DFT results

Compound & Symmetry & System & Theory & Remark & Result & lab value \\
\hline
TaWRu6 & P4/mmm & - & PBEsol & - & lowest ω$_{opt}$(Γ) (< 0 if imaginary) 109.8 cm⁻¹; 300 K lattice-scattering resistivity in the basal plane 11.86 μΩ cm; phonon contribution to the c-axis resistivity at 300 K 13.83 μΩ cm; electron-phonon coupling constant λ 0.657; electronic MFP λ$_e$ (T = 300 K) 6.179 nm & - \\
Zr2SeS3 & C2/m & Zr vacancy, site 4i at 0.25 0 0.63, in the growth that favours it most & r2SCAN+rVV10 with HSE06 band edges & further charges may be stable & E$_{form}$ (E$_F$ at midgap) 3.09 eV & - \\
PtS2 & R-3m & N on S's site, in the growth that favours it most & r2SCAN+rVV10 with HSE06 band edges & - & E$_{form}$ (E$_F$ at midgap) 3.80 eV & - \\
Li$_2$Ga$_2$SeS$_3$ & #5 & - & HSE06 & - & crystal density 3.274 g cm⁻³; avg. NN distance r$_{NN}$ 2.337 angstrom; unit-cell edge length a 11.83 angstrom; b-axis lattice constant 5.615 angstrom; lattice parameter c 5.682 angstrom; lattice angle β of the conventional cell 118.0 deg & - \\
Fe4SI6 & C2 & - & r2SCAN+U+rVV10 & - & bulk modulus B$_0$ 20 GPa & - \\
BaSrAuSb & #216 & - & r2SCAN+SOC & The undoped crystal's own electrons and holes change the coefficient by 10 μV/K or more up to 10¹⁹ per cm³ at 900 K, and the second set's often at heavier doping and lower temperature too. Those values hang on the gap, and on giving electrons and holes the same relaxation time. r2SCAN usually makes a gap too narrow. HSE06 gives these bands a gap of 0.85 eV & intrinsic Seebeck coefficient at 600 K with DOS scattering -251 uV/K; intrinsic Seebeck coefficient at 900 K with DOS scattering -119 uV/K & - \\
K$_4$LaCe$_3$S$_8$ & #166 & - & r2SCAN+rVV10 shifted to the HSE06 gap & - & ordinary refractive index at 589 nm 2.10; index of refraction for c-polarized light (589 nm) 1.98 & - \\
Rb$_2$MgO$_2$ & #72 & - & AM05 & - & calculated energy gap 2.49 eV & - \\
Zr$_4$ON & #15 & - & r²SCAN & - & ħω_p 3.27 eV; rms Fermi velocity ⟨v_F²⟩^(1/2) 3.25 ×10⁵ m/s; ρ$_0$ × λ 16.0 ×10⁻¹⁶ Ω m²; minimum plasma frequency 2.44 eV; maximum Drude plasma frequency 3.72 eV; electrical resistivity times electron mean free path (ρ·λ) for transport along the best axis 13.5 ×10⁻¹⁶ Ω m² & - \\
MnFe$_2$Si & #225 & - & HSE06 & doubtful: the cells may be in different spin or electronic states, so their differences needn't come from the stated change; without LO-TO splitting & highest phonon wavenumber at q = 0 (without LO–TO splitting) 519 cm⁻¹ & - \\
Cs$_4$Ca$_3$F$_{10}$ & #139 & - & r2SCAN+SOC & - & spin-orbit-induced spin splitting in the valence band 0.00 meV; spin-splitting coefficient α$_{VB}$ 0.00 eV Å; spin splitting Δ$_{CB}$ 0.00 meV; conduction-band spin-splitting constant α 0.00 eV Å & - \\
FeP4O12 & Pnma & - & r2SCAN+U & - & m*$_h$,a 6.2 m0; hole mass parallel to the c-axis 20 m0; b-axis hole effective mass 21 m0 & - \\
cadmium tin arsenide (110) with an iron rhodium (110) overlayer & - & - & r2SCAN+rVV10 & - & shortest nearest-neighbour distance across the interface 2.45 angstrom; interface dipole barrier 0.33 eV & - \\
CaCd$_2$As$_2$ & #164 & - & r2SCAN+SOC & The undoped crystal's own electrons and holes change the coefficient by 10 μV/K or more up to 10¹⁸ per cm³ at 900 K, and the second set's often at heavier doping and lower temperature too. Those values hang on the gap, and on giving electrons and holes the same relaxation time. r2SCAN usually makes a gap too narrow. HSE06 gives these bands a gap of 0.87 eV & electrical conductivity per relaxation time σ/τ of the undoped material at 600 K 0.0035 ×10¹⁸ per Ω m s; electrical conductivity per relaxation time σ/τ of the undoped material at 900 K 0.064 ×10¹⁸ per Ω m s & - \\
CaAgCl4 & I41md & - & r2SCAN+rVV10 & - & silver site moment 0.40 μB & - \\
Ag2CuZn & P4mm & on the lattice of Ir2CuZn & r2SCAN+rVV10 & - & calculated energy gap 0.00 eV & - \\
CrFe$_4$Pt & #216 & - & r²SCAN & - & chromium site moment -3.45 μB; iron site moment 2.73 μB; platinum site moment 0.34 μB & - \\
Zr2SnSSe5 & P3m1 & - & TASK & - & electron effective mass m* 0.49 m0 & - \\
Rb$_2$AgAuH$_6$ & #139 & - & PET-MAD-S 1.6 (machine-learned potential) & - & elastic stiffness constant C$_{44}$ 21.00 GPa; ν$_H$ 0.132; polycrystalline longitudinal sound velocity 2.901 km s⁻¹; polycrystalline transverse sound velocity 1.889 km s⁻¹; elastic-constant Debye temperature T$_D$ 246.9 K & - \\
Na$_3$LaSm$_2$Se$_6$ & #12 & - & r2SCAN+rVV10 shifted to the HSE06 gap & - & refractive index at 589 nm normal to the ab plane 2.43; refractive index for 589 nm light polarised parallel to the b-axis 2.60; refractive index along the a axis at 589 nm 2.60 & - \\
Rb$_2$Li$_2$NpSe$_4$ & #12 & - & r2SCAN+rVV10 & - & energy above the convex hull 0.0 meV per atom; cohesive energy E$_c$ 3.86 eV per atom; crystal density 5.02 g cm⁻³; DFT+SOC formation energy -1.568 eV per atom & - \\
AgAl$_3$As$_2$Te$_2$ & #5 & - & r2SCAN+rVV10 & - & net magnetic moment μ 0.00 μB per atom & - \\
SrMoO$_4$ (strontium molybdate) & #15 & - & r2SCAN+D3(BJ)-ATM & without LO-TO splitting & highest phonon wavenumber at q = 0 (without LO–TO splitting) 887 cm⁻¹ & SrMoO4 (I41/a): highest zone-centre phonon 886 cm⁻¹ (powder, FT-Raman) \\
ordered In$_{1.5}$Ga$_{0.5}$O$_3$ & #36 & - & r²SCAN & - & enthalpy of formation -1.83 eV per atom & - \\
NaLi3Pa2Se6 & C2/m & - & r²SCAN & - & Bader partial charge averaged over Na sites 0.85 e; Bader partial charge averaged over Li sites 0.91 e; Bader partial charge averaged over Pa sites 2.09 e; Bader partial charge averaged over Se sites -1.29 e & - \\
MgFeAlCr$_3$O$_8$ & #1 & - & r2SCAN+U & - & maximum sphere-projected spin moment 3.31 μB & - \\
Sc$_3$GaO & #12 & - & r²SCAN & - & Bader partial charge averaged over Sc sites 1.30 e; Bader partial charge averaged over Ga sites -2.16 e; Bader partial charge averaged over O sites -1.52 e & - \\
Fm-3m KCl(110) on R-3m RbSmSe2(10-14), fit 2 & - & - & r2SCAN+rVV10 with HSE06 band edges & 4f levels left out & valence-band offset (film minus the substrate) -3.19 eV; conduction-band offset (film minus the substrate) 0.896 eV & - \\
Cd5(AsO4)3Cl & P63/m & - & r²SCAN & - & E(VB) − E(VB−1) 0.53 eV & - \\
magnesium oxide (100) with a Cu$_2$HgGeS$_4$ (110) overlayer & - & - & r2SCAN+rVV10 & - & interfacial work of separation 0.36 J m-2; shortest nearest-neighbour distance across the interface 1.96 angstrom; interface dipole barrier 0.96 eV & - \\
Cu2Pd3O8 & Cmmm & - & r2SCAN+U & - & enthalpy of formation -0.58 eV per atom & - \\
ThFe$_2$SiC & #63 & - & r2SCAN+rVV10 & - & largest atomic magnetic moment 2.24 μB; μ_0M_s 0.00 T; absolute spin polarisation at the Fermi level 0.00 %; min(E$_{non}$-FM) − E$_{FM}$ -148 meV per magnetic atom & - \\